intermetallic BaMg in Pm-3m, #221 | r2SCAN | volume: 42.0 Å³/atom
bismuth nickel telluride (BiNi<sub>5</sub>Te<sub>3</sub>) in Fm-3m, #225 | PBEsol | volume: 19.6 Å³/atom
intermetallic HoMg<sub>3</sub>Au<sub>4</sub> in Im-3m, #229 | vdW-DF3-opt2 | volume: 19.1 Å³/atom
intermetallic U<sub>2</sub>Ru<sub>3</sub>Pt<sub>3</sub> in R-3m, #166 | r2SCAN | volume: 16.6 Å³/atom
InS<sub>2</sub>H in Pmn2<sub>1</sub>, #31 | PBEsol | volume: 18.1 Å³/atom
zincblende zinc(II) oxide, under biaxial strain of -2% in the (001) plane | PET-OMAD-S+D3(BJ) (machine-learned potential) | volume: 11.5 Å³/atom; vs measured: unstrained ZnO (P63mc): volume 11.90 Å³/atom (293 K, diffraction)
cesium bismuth oxide (Cs<sub>3</sub>BiO<sub>4</sub>) in Pmmn, #59 | r²SCAN+rVV10 | volume: 25.6 Å³/atom
intermetallic NiCu<sub>2</sub>Al in F-43m, #216 | EAM (force field) | volume: 13.0 Å³/atom